r²SCAN+rVV10 gives amorphous Si–Ba–B–O (15.1 at.% Si, 13.9 at.% Ba, 10.7 at.% B and 60.2 at.% O) (remark: a learned potential made the glass) a longitudinal acoustic (LA) sound velocity v$_{LA}$ of 4.24 km/s and a shear wave velocity of 2.14 km/s. DFT (r2SCAN) gives K2NaH2F [Cm] a minimum optical phonon frequency ω$_{min}$ at the Γ point (imaginary modes negative) of 59.47 cm^-1, an average high-frequency dielectric constant of 2.423 and a direction-averaged n(0) of 1.556. DFT (r2SCAN) gives AsNb [#109] (remark: metallic, and in good metals electrons carry most of the heat) a K/G of 1.77, a longitudinal wave speed c$_{L}$ of 6.17 km/s, a shear sound velocity of 3.50 km/s, a mean acoustic wave velocity of 3.89 km/s, a θ$_{D}$ of 446 K and a κ$_{min}$ of 1.1 W/(m K). When it is measured, the Debye temperature is 450 K (Weyl semimetal phase, single crystal, calorimetric, thermal relaxation calorimetry). r²SCAN+rVV10 predicts that Hf/Te site exchange in Hf$_{2}$Te$_{3}$ [#148] (charge: 0) (remark: ends as another defect, in which an exchanged atom lies far from the site that it was given) has a ΔE for site exchange of a nearby atom pair of 5.29 eV. r²SCAN+rVV10 with HSE06 band edges predicts that a film of orthorhombic GeS(001) on tetragonal CdZnTe$_{2}$(100) [zincblende (110)] has a ΔE$_{v}$ (GeS relative to CdZnTe$_{2}$) of 0.09 eV and a ΔE$_{c}$ (GeS relative to CdZnTe$_{2}$) of 0.25 eV. r²SCAN with spin–orbit coupling predicts that electron transport in O$_{2}$Pb [#62] (remark: The undoped crystal's own electrons and holes change the coefficient by 10 μV/K or more up to 10¹⁹ per cm³ at 300 K, up to 10¹⁹ at 600 K and up to 10²⁰ at 900 K, and the second set's often at heavier doping and lower temperature too. Those values hang on the overlap, and on giving electrons and holes the same relaxation time. r2SCAN can close a real gap) has a thermopower S with 1e+18 carriers/cm³ at 300 K of -36 uV/K, a thermopower S with 1e+19 carriers/cm³ at 300 K of -42 uV/K and a thermopower S with 1e+20 carriers/cm³ at 300 K of -24 uV/K. r²SCAN+rVV10 gives C15 ZrW$_{2}$(110) with a cubic MgAu(110) overlayer, lattice match 2 a separation work of 3.25 J m⁻², a shortest film–substrate distance of 2.72 Å and a ΔΦ (MgAu relative to ZrW$_{2}$) of 0.0772 eV. hybrid DFT (HSE06) gives BrCl$_{2}$Fr [#166] a calculated band-gap energy of 3.6 eV. DFT (r2SCAN) gives La$_{3}$O$_{10}$Tc$_{2}$ [#12] a Bader partial charge averaged over La sites of 2.23 e, a Bader partial charge averaged over Tc sites of 2.32 e and a Bader partial charge averaged over O sites of -1.13 e. r²SCAN+U gives CrLiMn$_{3}$O$_{8}$ [#160] a magnetization M of 0.9 μB/atom. DFT (r2SCAN) predicts that AuGaO$_{2}$ [#194] (at 600 K) has a median free path of the heat carriers of 26 nm, a thermal-conductivity-weighted median phonon group velocity of 2.8 km/s and a τ$_{median}$ of heat-conducting phonons of 10 ps. DFT (r2SCAN) gives Al$_{3}$NiY [#62] (-0.75% uniaxial strain along [010]) an atomic volume of 17 Å3/atom.